DFT results

Crystal & Symmetry & Theory & Remark & Result & experimental value \\
\hline
Cu₃Mn₂F₁₂·12H₂O & P-1 & DFT-HSE06 & - & sizes of the largest moments within atomic spheres (Mn) 3.29 μB; sizes of the largest moments within atomic spheres (Cu) 0.80 μB & - \\
ScPtCa₂O₆ & P2₁/c & DFT-HSE06 & - & sizes of the largest moments within atomic spheres (Pt) 0.37 μB; sizes of the largest moments within atomic spheres (O) 0.12 μB & - \\
C8H8Cu3Na2O16 & P-1 & DFT-HSE06 & - & sizes of the largest moments within atomic spheres (Cu) 0.77 μB & - \\
SrMg14MnO16 & Pmmm & DFT-HSE06 & - & sizes of the largest moments within atomic spheres (Mn) 4.03 μB & - \\
C₁₂H₁₈CuN₄O₄ & P2₁ & DFT-HSE06 & - & sizes of the largest moments within atomic spheres (Cu) 0.69 μB & - \\
Ba₂OsO₆H & Cm & DFT-HSE06 & - & sizes of the largest moments within atomic spheres (Os) 0.38 μB; sizes of the largest moments within atomic spheres (O) 0.11 μB & - \\
CrAsO₄ (chromium(III) arsenate) & Pnma & DFT-HSE06 & - & sizes of the largest moments within atomic spheres (Cr) 2.43 μB & - \\
BaMoB₂O₆ & P-1 & DFT-HSE06 & - & sizes of the largest moments within atomic spheres (Mo) 1.11 μB & - \\
2H-niobium disulphide & - & DFT-HSE06 & - & sizes of the largest moments within atomic spheres (Nb) 0.49 μB & - \\
MgCoP₂O₇ (magnesium cobalt pyrophosphate) & P-1 & DFT-HSE06 & - & sizes of the largest moments within atomic spheres (Co) 2.58 μB & - \\
orthorhombic perovskite RuPrO₃ & - & DFT-HSE06 & 4f moments left out & sizes of the largest moments within atomic spheres (Ru) 0.62 μB & - \\
Cu2Zn3(SO4)2(OH)6·4H2O & P-1 & DFT-HSE06 & - & sizes of the largest moments within atomic spheres (Cu) 0.77 μB & - \\
KMnF₃ (potassium manganese trifluoride) & Imma & DFT-HSE06 & - & sizes of the largest moments within atomic spheres (Mn) 4.25 μB & KMnF3 (Pnma): ordered moment 4.8 μB (for Mn, 10 K, neutron powder diffraction) \\
CuAgSbO₄ & Imma & DFT-HSE06 & - & sizes of the largest moments within atomic spheres (Cu) 0.73 μB; sizes of the largest moments within atomic spheres (O) 0.13 μB & - \\
SrZnMnP₂O₈ & P-1 & DFT-HSE06 & - & sizes of the largest moments within atomic spheres (Mn) 4.18 μB & - \\
IrTlRbF₆ & P-31c & DFT-HSE06 & - & sizes of the largest moments within atomic spheres (Ir) 0.54 μB & - \\
FeSb₂O₄ & P4₂/mbc & DFT-HSE06 & - & sizes of the largest moments within atomic spheres (Fe) 3.47 μB & ordered moment 3.8 μB (for Fe, 4.2 K, neutron powder diffraction) \\
UInKCl₆ & P-31c & DFT-HSE06 & - & sizes of the largest moments within atomic spheres (U) 1.88 μB & - \\
Cs2VOF4·H2O & C2/c & DFT-HSE06 & - & sizes of the largest moments within atomic spheres (V) 0.73 μB & - \\
Ti₈Sr₁₂O₂₇ & P-1 & DFT-HSE06 & - & sizes of the largest moments within atomic spheres (Ti) 0.53 μB & - \\
TiMgI₄ & P2/m & DFT-HSE06 & - & sizes of the largest moments within atomic spheres (Ti) 1.68 μB & - \\
WTl₂Br₄Cl₂ & C2/m & DFT-HSE06 & - & sizes of the largest moments within atomic spheres (W) 1.20 μB & - \\
VFe₂Sr₃O₉ & P-3m1 & DFT-HSE06 & - & sizes of the largest moments within atomic spheres (Fe) 3.74 μB & - \\
IrLuRa₂O₆ & Fm-3m & DFT-HSE06 & - & sizes of the largest moments within atomic spheres (Ir) 0.92 μB; sizes of the largest moments within atomic spheres (O) 0.11 μB & - \\